First-principles data

Hg$_{3}$Te$_{2}$I$_{2}$ (space group R32, No. 155)
functional: HSE06 hybrid DFT
calculated band-gap energy: 2.5 eV
lab value: Hg3Te2I2 (C2/c): band gap 1.93 eV

CoTe2 (space group Pnnm)
functional: linear response in PBEsol
electron-phonon coupling constant λ: 0.39

Nb$_{3}$Co$_{3}$Ni$_{17}$P$_{6}$ (space group R3m, No. 160), pair: Co Ni
functional: a learned potential, in random cells that it relaxed and DFT didn't
E$_{ord}$ (MLIP energies, cells relaxed with the MLIP and not DFT): 15 meV per atom

hexagonal perovskite caesium magnesium chloride
functional: r2SCAN meta-GGA
formation energy from the elements: -2.3 eV atom⁻¹

Al$_{4}$Hf$_{3}$S$_{12}$ (space group C2/m, No. 12)
functional: r²SCAN+rVV10
mass density: 4.02 g/cm³
E$_{coh}$: 5.12 eV atom⁻¹

NaTlO$_{2}$ (space group R$\bar{3}$m, No. 166), at 1.5 GPa
functional: DFT (PBEsol)
frequency of the lowest Γ-point optical mode (negative values denote imaginary frequencies): 140.1 1/cm
isotropic average of the lattice thermal conductivity tensor at 300 K: 5.984 W/m-K
lattice thermal conductivity perpendicular to the c axis at 300 K: 6.922 W/m-K
c-axis lattice thermal conductivity at 300 K: 4.109 W/m-K
average lattice thermal conductivity of the isotopically pure crystal at 300 K: 5.992 W/m-K

double perovskite Sr$_{2}$LuSbO$_{6}$ (space group P2$_{1}$/c, No. 14)
functional: a calculation of effective masses (r²SCAN on HSE06's structure, without spin-orbit coupling)
effective hole mass m$_{h}$* along the direction of smallest mass: 1.69 mₑ
m$_{h}$* along the heaviest direction: 3.68 mₑ
energy separation to the next band at the valence band maximum: 0.05 eV
closest approach in energy of the next band to the lowest conduction band in the vicinity of the CBM: 0.42 eV
minimum splitting between the top two valence bands near the VBM: 0.00 eV
absolute CBM offset between spin channels: 0.00 eV

(001) Zr$_{3}$Hg$_{2}$H$_{5}$ surface (space group P4/nmm, No. 129)
functional: r²SCAN+rVV10
WF: 4.3 eV

indium monoarsenide (space group P6$_{3}$mc, No. 186), on the lattice of InSb
functional: DFT (PBEsol)
calculated band-gap energy: 0.0 eV
lab value: unstrained InAs (F-43m): band gap 0.35 eV (298 K)

CaSnN2 (space group Pna21)
functional: r2SCAN meta-GGA
calculated smallest valence-to-conduction band separation at the same k-point: 1.80 eV
lab value: CaSnN2 (R-3m): band gap 2.3 eV (UV-vis diffuse reflectance)

CaPb2F6 (space group P-3m1)
functional: r2SCAN meta-GGA
calculated smallest valence-to-conduction band separation at the same k-point: 5.30 eV

SnSi6 (space group R3m)
functional: DFT (PBE)
mass density: 3.045 g/cm³
mean nearest-neighbour distance: 2.404 angstrom
cell length a: 3.978 angstrom
lattice constant c: 68.58 angstrom
average distance from the Sn site to its 4 nearest neighbors: 2.544 angstrom